First-principles data

MnPd2Zn in I4/mmm, #139 by r²SCAN => interband ε2 (0.5 eV) 26, interband ε2 (0.75 eV) 51, interband ε2 (1 eV) 44, interband ε2 (1.25 eV) 43, interband ε2 (1.5 eV) 41, interband ε2 (2 eV) 28
BaNd2CoO5 in Immm, #71 by r²SCAN+U (remark: 4f moments left out) => largest atomic moment 2.47 μB, magnetisation 0.00 T, lead of parallel spins over the best other order -50 meV per magnetic atom; vs observed: ordered moment = 3.08 μB (for Co, 1.5 K, neutron powder diffraction)